DFT results

Calculations on BiCoO(AsO<sub>4</sub>) (space group P-1, triclinic) with r²SCAN+U yield a cell volume per atom of 13.4 A^3/atom.
Calculations on Sb2GaP2As (space group Immm) (at 10 GPa) with PET-OMat-S (machine-learned potential) yield a cell volume per atom of 19.2 A^3/atom.
Calculations on Mn31CrN32 (space group I4/mmm) with r2SCAN meta-GGA yield a cell volume per atom of 9.2 A^3/atom.
With PET-OMat-S (machine-learned potential), we obtain for mercury(II) telluride (space group Pmmn, orthorhombic) a cell volume per atom of 40.2 A^3/atom. Measurements on HgTe (F-43m) find a volume of 33.50 Å³/atom (diffraction).
With r2SCAN meta-GGA, we obtain for Sr<sub>2</sub>CuAuAl<sub>4</sub> (space group Amm2, orthorhombic) a cell volume per atom of 22.4 A^3/atom.
With DFT-LDA, we obtain for YMoGe (space group P4/nmm) a cell volume per atom of 18.8 A^3/atom.
Calculations on MgHgSi<sub>2</sub>P<sub>4</sub> (space group I-4, tetragonal) with DFT (PBEsol) yield a cell volume per atom of 20.8 A^3/atom.
Calculations on La<sub>2</sub>MnO<sub>6</sub> (space group C2/c, monoclinic) with r²SCAN+U yield a cell volume per atom of 14.2 A^3/atom.
Calculations on SrHf<sub>2</sub>CoP<sub>4</sub> (space group P6<sub>3</sub>mc, hexagonal) with r2SCAN meta-GGA yield a cell volume per atom of 19.2 A^3/atom.
With r2SCAN meta-GGA, we obtain for Sr<sub>2</sub>Au<sub>2</sub>ZnSi<sub>5</sub> (space group Amm2, orthorhombic) (uniaxially strained by -0.5% along [100]) a cell volume per atom of 19.7 A^3/atom.
With rVV10, we obtain for stannic sulfide (space group R-3m, rhombohedral) a cell volume per atom of 24.0 A^3/atom.
Calculations on Co<sub>2</sub>CrAl (space group Fm-3m, cubic) with r2SCAN meta-GGA yield a cell volume per atom of 11.4 A^3/atom.
Calculations on In<sub>2</sub>AlGa<sub>5</sub>Sb<sub>2</sub>As<sub>6</sub> (space group Fmm2, orthorhombic) with PET-OMat-S (machine-learned potential) yield a cell volume per atom of 26.8 A^3/atom.
Calculations on Rb<sub>2</sub>SiF<sub>2</sub>Cl<sub>4</sub> (space group C2/m, monoclinic) with BEEF-vdW yield a cell volume per atom of 26.6 A^3/atom.
Calculations on half-Heusler YNiBi (space group F-43m, cubic) (biaxial ε<sub>∥</sub> = +1%, (001) plane) with PET-OMat-S+D3(BJ) (machine-learned potential) yield a cell volume per atom of 22.2 A^3/atom.
With r²SCAN+rVV10, we obtain for C<sub>8</sub>H<sub>12</sub>N<sub>2</sub>O<sub>6</sub> (space group P2<sub>1</sub>/c, monoclinic) a cell volume per atom of 9.0 A^3/atom.
Calculations on BaF2 (space group P63/mmc) (at 12 GPa) with PET-MAD-S 1.6 (machine-learned potential) yield a cell volume per atom of 14.6 A^3/atom. In the lab, BaF2 (Fm-3m) at ambient pressure shows a volume of 19.86 Å³/atom (diffraction).
Calculations on La<sub>3</sub>SbBiAs (space group C2/c, monoclinic) (at 0.5 GPa) with GAM yield a cell volume per atom of 35.2 A^3/atom.
With r²SCAN+rVV10, we obtain for strontium metaborate (space group P6<sub>3</sub>/mcm, hexagonal) a cell volume per atom of 15.9 A^3/atom. In experiments on SrB2O4 (Pbcn), the volume is 12.26 Å³/atom (293 K, diffraction).
Calculations on bismuth diselenide (space group C2/m, monoclinic) with r²SCAN+D4 yield a cell volume per atom of 29.7 A^3/atom.
With r2SCAN meta-GGA, we obtain for Ni7Pt5 (space group Pmmm) a cell volume per atom of 12.8 A^3/atom.
Calculations on Na2MgPuS4 (space group P2/m) with r2SCAN meta-GGA yield a cell volume per atom of 21.5 A^3/atom.
Calculations on ruthenium(IV) sulfide (space group P4<sub>2</sub>/mnm, tetragonal) with r2SCAN meta-GGA yield a cell volume per atom of 17.3 A^3/atom. When RuS2 (Pa-3) is measured, the volume is 14.72 Å³/atom (diffraction).
With r²SCAN+rVV10, we obtain for vacancy-ordered double perovskite rubidium hexachlorotitanate(IV) (space group Fm-3m, cubic) a cell volume per atom of 26.5 A^3/atom. In the lab, it shows a volume of 27.13 Å³/atom (diffraction).